## K2OsBr4Cl2 (C2/m)
r2SCAN+rVV10 results
energy separation to the next valence band of the same spin: 0.43 eV

## ZnInCrSe4 (Imma)
r2SCAN results
band gap pressure coefficient: 4.6 meV/GPa
calculated band gap volume deformation potential: -0.32 eV
calculated derivative of the smallest direct gap with respect to ln V: -1.39 eV
logarithmic volume derivative of the magnetic moment: 0.47
inverse volume compressibility: 69.5 GPa

## Sr2Ir3PdSn4 (P-4m2)
r2SCAN results
elastic constant C<sub>11</sub>: 138 GPa
elastic constant C<sub>12</sub>: 76.0 GPa
elastic constant C<sub>13</sub>: 99.8 GPa
elastic constant C<sub>33</sub>: 141 GPa
elastic constant C<sub>66</sub>: 7.1 GPa

## monoclinic NiCu<sub>2</sub>SiO<sub>4</sub> (P2/m), +1.6% strain along [001], no Poisson relaxation
PBE0 results
minimum optical phonon frequency ω<sub>min</sub> at the Γ point (imaginary modes negative): 109.0 cm⁻¹

## HgIn2Se4 (I-4), on the r2SCAN+rVV10 structure
QSGW with the vertex results
calculated electronic band gap: 1.79 eV
measured: band gap 1.45 eV

## orthorhombic Gd<sub>2</sub>Ti<sub>2</sub>O<sub>7</sub> (gadolinium titanate) (Cmc2<sub>1</sub>), (0 1 0) surface plane, top layer O, then Gd
r2SCAN results
isotropic surface stress f (tensile positive): 1.3 N/m

## orthorhombic MoTa<sub>3</sub>SiP<sub>3</sub> (Amm2)
PBEsol results
minimum optical phonon frequency ω<sub>min</sub> at the Γ point (imaginary modes negative): 87.04 cm⁻¹
e-ph coupling constant: 0.162
electron mean free path at room temperature: 12.58 nm

## SrMnNpO5 (P-1)
r2SCAN+U results
formation energy from the elements: -2.89 eV atom⁻¹

## tetragonal Be<sub>2</sub>RaN<sub>2</sub> (I4/mcm)
r2SCAN shifted to the HSE06 gap results
real part of the refractive index at 589 nm with the electric field perpendicular to c: 2.33
refractive index n<sub>c</sub> at 589 nm: 2.46

## monoclinic UCdPb<sub>2</sub>O<sub>6</sub> (P2<sub>1</sub>/c), p-type conduction
r2SCAN + spin-orbit coupling results
thermopower at 600 K for a doping level of 1e+18 cm⁻³: 715 μV K⁻¹
thermopower at 600 K for a doping level of 1e+19 cm⁻³: 517 μV K⁻¹
thermopower at 600 K for a doping level of 1e+20 cm⁻³: 321 μV K⁻¹
thermopower at 600 K for a doping level of 1e+21 cm⁻³: 139 μV K⁻¹

## rhombohedral Hf<sub>4</sub>C<sub>3</sub>N (R-3m)
r2SCAN results
remark: metallic, and in good metals electrons carry most of the heat
electronic thermal conductivity from the Wiedemann–Franz law at room temperature: 55 W/m-K
ratio of bulk modulus to shear modulus: 1.26
longitudinal speed of sound: 6.35 km s⁻¹
sound velocity v<sub>T</sub> (shear mode): 3.95 km s⁻¹
mean sound velocity v<sub>m</sub>: 4.35 km s⁻¹
Debye temperature θ<sub>D</sub>: 561 K
glass limit of κ<sub>lat</sub>: 1.5 W/m-K

## monoclinic U<sub>3</sub>Sr<sub>2</sub>S<sub>8</sub> (C2/m)
r2SCAN+rVV10 results
n(U 6d) per atom summed over filled states: 2.3
n(U 5f) per atom summed over filled states: 2.9
normalized first moment of the occupied U 5f projected density of states about E<sub>F</sub>: -1.06 eV
n(S 3p) per atom summed over filled states: 4.6
normalized first moment of the occupied S 3p projected density of states about E<sub>F</sub>: -3.08 eV

## InAl4Bi2Sb3 (C2)
HSE06+D3 results
calculated smallest valence-to-conduction band separation at the same k-point: 1.39 eV
mass per unit volume: 5.57 g/cm^3
E<sub>compound</sub> − E<sub>competing</sub> phases: 42 meV/atom

## tetragonal SnAu<sub>2</sub>CaGe (P4/nmm)
r2SCAN results
density of states at the Fermi energy: 0.35 per eV per atom

## monoclinic Cu<sub>2</sub>GeSe<sub>2</sub>S (Cc)
r2SCAN+rVV10 results
volume per atom: 20.1 Å³ per atom

## Li3Tl(NO3)4 (R32, #155)
r2SCAN shifted to the HSE06 gap results
real part of the refractive index at 589 nm with the electric field perpendicular to c: 1.92
refractive index n<sub>c</sub> at 589 nm: 1.55